First-principles data

Calculations on AlIn2N3 (#164) with PET-OMAD-S (machine-learned potential) yield a lowest optical phonon at the zone centre (negative if imaginary) of 114.0 cm⁻¹, a mean linear thermal expansion coefficient at 300 K of 12.35 10⁻⁶/K, a thermal expansion coefficient across the c axis at 300 K of 13.96 10⁻⁶/K, a thermal expansion coefficient along the c axis at 300 K of 9.116 10⁻⁶/K, a mean Grüneisen parameter at 300 K of 2.316 and a heat capacity at constant pressure at 300 K of 124.20 J/(mol K).
With DFT (PBEsol), we obtain for BInN2 (#122) a lowest optical phonon at the zone centre (negative if imaginary) of 180.0 cm⁻¹, a mean electronic relative permittivity of 7.061, a mean linear thermal expansion coefficient at 300 K of 3.620 10⁻⁶/K, a mean Grüneisen parameter at 300 K of 0.928, a heat capacity at constant pressure at 300 K of 60.28 J/(mol K) and an entropy at 298.15 K of 52.20 J/(mol K).
Calculations on ordered Mg0.5Cd0.5Ag (#225) with DFT (PBEsol) yield a lowest optical phonon at the zone centre (negative if imaginary) of 94.77 cm⁻¹, a mean linear thermal expansion coefficient at 300 K of 20.82 10⁻⁶/K, a mean Grüneisen parameter at 300 K of 2.402, a heat capacity at constant pressure at 300 K of 50.66 J/(mol K) and an entropy at 298.15 K of 84.84 J/(mol K).
Calculations on pyrite FeS2 (Pa-3) (at 10 GPa) with DFT (PBEsol) yield a lowest optical phonon at the zone centre (negative if imaginary) of 233.8 cm⁻¹, a mean linear thermal expansion coefficient at 300 K of 5.452 10⁻⁶/K, a mean Grüneisen parameter at 300 K of 1.398, a heat capacity at constant pressure at 300 K of 58.62 J/(mol K) and an entropy at 298.15 K of 45.60 J/(mol K). As measured, FeS2 (Pa-3) at ambient pressure has a linear thermal expansion coefficient of 9.25 10⁻⁶/K (283 to 338 K, precision X-ray powder diffraction), a Grüneisen parameter of 1.47 (derived from expansion, compressibility and heat capacity) and a heat capacity of 62.17 J/(mol K) (298 K). As measured, FeS2 (pyrite, Pa-3) at ambient pressure has a standard entropy of 52.9 J/(mol K) (298 K).
Calculations on wurtzite ZnTe with DFT (PBEsol) yield a lowest optical phonon at the zone centre (negative if imaginary) of 44.19 cm⁻¹, a mean linear thermal expansion coefficient at 300 K of 8.009 10⁻⁶/K, a thermal expansion coefficient across the c axis at 300 K of 7.923 10⁻⁶/K, a thermal expansion coefficient along the c axis at 300 K of 8.182 10⁻⁶/K, a mean Grüneisen parameter at 300 K of 0.839 and a heat capacity at constant pressure at 300 K of 48.36 J/(mol K). In the lab, ZnTe (F-43m) shows a linear thermal expansion coefficient of 8.2 10⁻⁶/K (300 K), a linear thermal expansion coefficient of 8.33 10⁻⁶/K (300 K, handbook value) and a heat capacity of 11.9 cal/(mol K). In the lab, ZnTe (zincblende, F-43m) shows a Grüneisen parameter of 0.07 (low-temperature limit, from thermal expansion).
With PET-OMAD-S (machine-learned potential), we obtain for gamma-AgMgSb a lowest optical phonon at the zone centre (negative if imaginary) of 132.2 cm⁻¹, a mean linear thermal expansion coefficient at 300 K of 20.02 10⁻⁶/K, a mean Grüneisen parameter at 300 K of 2.101, a heat capacity at constant pressure at 300 K of 74.85 J/(mol K) and an entropy at 298.15 K of 122.73 J/(mol K). When AgMgSb (F-43m) is measured, the linear thermal expansion coefficient is 21 10⁻⁶/K (300 to 693 K, high-temperature powder X-ray diffraction).
With PET-OMAD-S (machine-learned potential), we obtain for RuB2 (#70) a lowest optical phonon at the zone centre (negative if imaginary) of 268.9 cm⁻¹, a mean linear thermal expansion coefficient at 300 K of 3.950 10⁻⁶/K, a mean Grüneisen parameter at 300 K of 1.026, a heat capacity at constant pressure at 300 K of 51.33 J/(mol K) and an entropy at 298.15 K of 39.03 J/(mol K).
Calculations on hexagonal NbSi2 with PET-OMAD-S (machine-learned potential) yield a lowest optical phonon at the zone centre (negative if imaginary) of 149.3 cm⁻¹, a mean linear thermal expansion coefficient at 300 K of 8.224 10⁻⁶/K, a mean Grüneisen parameter at 300 K of 1.566, a heat capacity at constant pressure at 300 K of 66.27 J/(mol K) and an entropy at 298.15 K of 66.99 J/(mol K). As measured, it has a linear thermal expansion coefficient of 8.5 10⁻⁶/K (hexagonal), a heat capacity of 64.6 J/(mol K) (298.15 K) and a standard entropy of 69.9 J/(mol K) (hexagonal, 298 K).
Calculations on MgZnSe2 (P3m1) with PET-OMAD-S (machine-learned potential) yield a lowest optical phonon at the zone centre (negative if imaginary) of 47.32 cm⁻¹, a mean linear thermal expansion coefficient at 300 K of 5.407 10⁻⁶/K, a thermal expansion coefficient across the c axis at 300 K of 7.720 10⁻⁶/K, a thermal expansion coefficient along the c axis at 300 K of 0.780 10⁻⁶/K, a mean Grüneisen parameter at 300 K of 0.537 and a heat capacity at constant pressure at 300 K of 93.64 J/(mol K).
Calculations on Cu2TlSe2 (#139) with DFT (PBEsol) yield a lowest optical phonon at the zone centre (negative if imaginary) of 40.25 cm⁻¹, a mean linear thermal expansion coefficient at 300 K of 27.11 10⁻⁶/K, a mean Grüneisen parameter at 300 K of 1.857, a heat capacity at constant pressure at 300 K of 128.10 J/(mol K) and an entropy at 298.15 K of 227.50 J/(mol K). Experimentally, it has a standard entropy of 216.2 J/(mol K) (298 K, EMF of cells with a Cu+ solid electrolyte).
With DFT (PBEsol), we obtain for wurtzite CdTe (#186) a lowest optical phonon at the zone centre (negative if imaginary) of 26.94 cm⁻¹, a mean linear thermal expansion coefficient at 300 K of 4.676 10⁻⁶/K, a thermal expansion coefficient across the c axis at 300 K of 4.608 10⁻⁶/K, a mean Grüneisen parameter at 300 K of 0.491, a heat capacity at constant pressure at 300 K of 48.80 J/(mol K) and an entropy at 298.15 K of 95.50 J/(mol K). In the lab, CdTe (F-43m) shows a Grüneisen parameter of 0.52 (high-temperature value, thermal expansion) and a standard entropy of 100.4 J/(mol K) (298 K). In the lab, CdTe (zincblende, F-43m) shows a linear thermal expansion coefficient of 4.9 10⁻⁶/K (average) and a heat capacity of 49.4 J/(mol K) (300 K).
With PET-OMAD-S (machine-learned potential), we obtain for ordered AlP0.5Sb0.5 (#156) a lowest optical phonon at the zone centre (negative if imaginary) of 66.24 cm⁻¹, a mean linear thermal expansion coefficient at 300 K of 4.043 10⁻⁶/K, a thermal expansion coefficient across the c axis at 300 K of 9.123 10⁻⁶/K, a thermal expansion coefficient along the c axis at 300 K of -6.118 10⁻⁶/K, a mean Grüneisen parameter at 300 K of 0.509 and a heat capacity at constant pressure at 300 K of 44.00 J/(mol K).
Calculations on CaCl2 (#225) with DFT (PBEsol) yield a lowest optical phonon at the zone centre (negative if imaginary) of 158.8 cm⁻¹, a mean linear thermal expansion coefficient at 300 K of 26.29 10⁻⁶/K, a mean Grüneisen parameter at 300 K of 2.110, a heat capacity at constant pressure at 300 K of 74.85 J/(mol K) and an entropy at 298.15 K of 106.05 J/(mol K). Experimentally, CaCl2 (Pnnm) has a linear thermal expansion coefficient of 22.3 10⁻⁶/K (300 to 463 K), a heat capacity of 72.59 J/(mol K) and a standard entropy of 108.4 J/(mol K) (298 K).
Calculations on alpha-ZrSi (Pnma) with DFT (PBEsol) yield a lowest optical phonon at the zone centre (negative if imaginary) of 150.4 cm⁻¹, a mean linear thermal expansion coefficient at 300 K of 7.077 10⁻⁶/K, a mean Grüneisen parameter at 300 K of 1.527, a heat capacity at constant pressure at 300 K of 44.42 J/(mol K) and an entropy at 298.15 K of 47.08 J/(mol K). Experiment gives ZrSi (phase not stated) a linear thermal expansion coefficient of 8.3 10⁻⁶/K.
Calculations on geikielite (TiMgO3) (#148) (at a pressure of 7.5 GPa) with PET-OMAD-S (machine-learned potential) yield a lowest optical phonon at the zone centre (negative if imaginary) of 224.0 cm⁻¹, a mean linear thermal expansion coefficient at 300 K of 7.271 10⁻⁶/K, a mean Grüneisen parameter at 300 K of 1.417, a heat capacity at constant pressure at 300 K of 90.55 J/(mol K) and an entropy at 298.15 K of 71.25 J/(mol K). As measured, TiMgO3 (R-3) at ambient pressure has a linear thermal expansion coefficient of 9.2 10⁻⁶/K (313 to 673 K, commercial dielectric ceramic grade) and a heat capacity of 91.19 J/(mol K) (298 K). As measured, TiMgO3 (geikelite, R-3) at ambient pressure has a standard entropy of 74.6 J/(mol K) (298.15 K).
With DFT (PBEsol), we obtain for ordered In0.5Ga0.5N (#156) a lowest optical phonon at the zone centre (negative if imaginary) of 105.8 cm⁻¹, a mean linear thermal expansion coefficient at 300 K of 4.248 10⁻⁶/K, a thermal expansion coefficient across the c axis at 300 K of 4.985 10⁻⁶/K, a thermal expansion coefficient along the c axis at 300 K of 2.773 10⁻⁶/K, a mean Grüneisen parameter at 300 K of 0.835 and a heat capacity at constant pressure at 300 K of 37.90 J/(mol K).
With DFT (PBEsol), we obtain for HfSnSe4 (I-4) a lowest optical phonon at the zone centre (negative if imaginary) of 39.92 cm⁻¹, a mean linear thermal expansion coefficient at 300 K of 17.53 10⁻⁶/K, a mean Grüneisen parameter at 300 K of 0.490, a heat capacity at constant pressure at 300 K of 144.48 J/(mol K) and an entropy at 298.15 K of 271.56 J/(mol K).
Calculations on Pd2Si (Fm-3m) with DFT (PBEsol) yield a lowest optical phonon at the zone centre (negative if imaginary) of 192.7 cm⁻¹, a mean linear thermal expansion coefficient at 300 K of 9.266 10⁻⁶/K, a mean Grüneisen parameter at 300 K of 1.990, a heat capacity at constant pressure at 300 K of 70.53 J/(mol K) and an entropy at 298.15 K of 90.87 J/(mol K). Experiment gives Pd2Si (P-62m) a linear thermal expansion coefficient of 15.5 10⁻⁶/K.
With PET-OMAD-S (machine-learned potential), we obtain for ordered InP0.5Sb0.5 (#156) a lowest optical phonon at the zone centre (negative if imaginary) of 37.03 cm⁻¹, a mean linear thermal expansion coefficient at 300 K of 5.703 10⁻⁶/K, a thermal expansion coefficient across the c axis at 300 K of 5.405 10⁻⁶/K, a thermal expansion coefficient along the c axis at 300 K of 6.300 10⁻⁶/K, a mean Grüneisen parameter at 300 K of 0.649 and a heat capacity at constant pressure at 300 K of 47.28 J/(mol K).
With PET-OMAD-S (machine-learned potential), we obtain for ordered Ge0.25Si0.75 (#115) a lowest optical phonon at the zone centre (negative if imaginary) of 114.0 cm⁻¹, a mean linear thermal expansion coefficient at 300 K of 2.739 10⁻⁶/K, a thermal expansion coefficient across the c axis at 300 K of 2.829 10⁻⁶/K, a thermal expansion coefficient along the c axis at 300 K of 2.559 10⁻⁶/K, a mean Grüneisen parameter at 300 K of 0.402 and a heat capacity at constant pressure at 300 K of 20.89 J/(mol K).